InGaP2 (space group P3m1), +1.5% biaxial strain in the (0001) plane by vdW-DF-cx -> CBM effective mass 0.08 m_e [experiment: InGaP2 (alloy, F-43m): electron mass = 0.092 m_e (film, optically detected cyclotron resonance)]
Al₂SSe₂ (space group No. 109), at 4 GPa by TM -> CBM effective mass 0.35 m_e
Se (space group C2/c) by r²SCAN+D3(BJ) (remark: doubtful: it relaxed to a cell whose proportions differ from the given one's by over 8%) -> CBM effective mass 0.36 m_e
K₂V₃O₈ (potassium vanadium oxide) (space group No. 100) by r²SCAN+U -> CBM effective mass 11.00 m_e
AcAgKScSe₄ (space group No. 10) by WC -> CBM effective mass 0.54 m_e
HfWO₅ (hafnium tungsten oxide) (space group No. 38) by HSE (remark: doubtful) -> CBM effective mass 0.31 m_e
brandtite Ca₂Mn(AsO₄)₂·2H₂O by r²SCAN+U -> CBM effective mass 0.47 m_e
Ca3Zn5S7Se (space group P3m1) by HLE16 -> CBM effective mass 0.40 m_e
Rb₄BaPu₃O₁₂ (rubidium barium plutonium oxide) (space group No. 229) by r²SCAN -> CBM effective mass 3.40 m_e
AsBrS (space group No. 11) by r²SCAN+D4 (remark: doubtful) -> CBM effective mass 0.39 m_e
perovskite cerium scandate by r²SCAN+U -> CBM effective mass 28.00 m_e
InGaSe₃ (indium gallium selenide) (space group No. 9) by r²SCAN+rVV10 -> CBM effective mass 0.17 m_e